Computed values

| formula | space group | case | functional | remark | result | lab value |
|---|---|---|---|---|---|---|
| SrCoAgGe | P4/nmm | - | DFT-r2SCAN | The state that began with all its spins parallel has lost its moments, and lies 11 meV per spin above this order in r2SCAN, which is far less than parallel spins do in the model. So its spins don't follow the model, and none of these values can be relied on | Curie Weiss temperature -552 K | - |
| LiGe₂P₃ | Cmc2₁ | - | DFT-r2SCAN | - | binding energy of a hydrogen-like donor 52.9 meV; orbital radius of a hydrogen-like donor 11.3 Å; static permittivity that screens a point charge 11.9 | - |
| CuCo₂Al₃ | I4/mmm | - | HISS | - | density of states within about 0.4 eV of the Fermi level 0.268 states/eV per atom | - |
| Bi₂ZnO₆ | P3̄1m | - | DFT-r2SCAN | - | field gradient Vzz (Bi) 17.2 ×10²¹ V/m²; field gradient's asymmetry (Bi) 0.00; quadrupole coupling size (Bi) 175 MHz; highest NQR line (Bi) 29.2 MHz; field gradient Vzz (Zn) 0.80 ×10²¹ V/m²; field gradient's asymmetry (Zn) 0.00 | - |
| epidote (Ca₂FeAl₂Si₃O₁₂(OH)) | - | - | r2SCAN+U and HSE06 | - | highest polar longitudinal frequency 3547 cm-1 | - |
| C₂₁H₁₇AsO | P2₁ | - | r2SCAN+rVV10 | - | field gradient Vzz (As) -24.9 ×10²¹ V/m²; field gradient's asymmetry (As) 0.08; quadrupole coupling size (As) 187 MHz; highest NQR line (As) 93.7 MHz; field gradient Vzz (O) 17.2 ×10²¹ V/m²; field gradient's asymmetry (O) 0.68 | - |
| Li₂Ag₂MgF₆ | C2/m | - | DFT-r2SCAN | - | energy above hull 41 meV/atom; cohesive energy 4.03 eV/atom; density 4.71 g/cm³ | - |
| Ba₂CeThO₆ | P2₁/c | - | DFT-r2SCAN | - | field gradient Vzz (Th) 8.71 ×10²¹ V/m²; field gradient's asymmetry (Th) 0.77; quadrupole coupling size (Th) 655 MHz; highest NQR line (Th) 180 MHz | - |
| CoPd | Pmma | - | vdW-DF | - | density of states within about 0.2 eV of the Fermi level 1.101 states/eV per atom; mean Fermi velocity 2.678 10⁵ m/s; spin polarisation near the Fermi level -77.97 %; largest spin moment on one atom 1.858 μB | CoPd (phase not stated): ordered moment 2 μB (for Co, neutron diffraction) |
| ZnInGaO₄ | Cmcm | interstitial H atom (Hᵢ), defect formation energy minimized over growth conditions | r2SCAN with HSE06 band edges | - | formation energy with Fermi level at valence band top (charge +1) -2.10 eV; formation energy with Fermi level at valence band top (charge 0) 0.62 eV | - |
| RbLi₂SnF₈ | P1̄ | - | DFT-r2SCAN | - | magnetic moment 0.1 μB/atom | - |
| TiSi₂O₆ | C2/c | - | DFT-r2SCAN | - | shear modulus 71.5 GPa; Young's modulus 178 GPa; Poisson ratio 0.24; density 3.17 g/cm³; hydrostatic bulk modulus 114 GPa; universal anisotropy index 0.17 | - |
| Li₂SO₄·H₂O | P2₁ | - | vdW-DF2 | - | formation energy -1.7 eV/atom | formation enthalpy -1.799 eV/atom (298.15 K, National Bureau of Standards evaluation of thermochemical measurements) |
| L12 Ni₃Fe | - | - | PBEsol+SOC | - | density of states within about 0.2 eV of the Fermi level 0.781 states/eV per atom; largest spin moment on one atom 2.828 μB; largest orbital moment on one atom, in size 0.055 μB | ordered moment 3 μB (for Fe, ordered alloy, approximate value, neutron scattering) |
| Zr₂TiRu₃ | P4/mmm | ruthenium-99 Mössbauer spectra | DFT-r2SCAN | - | mean isomer shift against Ru metal -0.03 mm/s | - |
| Sr₅Ca₂ | C2/c | - | DFT-r2SCAN | - | bulk modulus 13 GPa | - |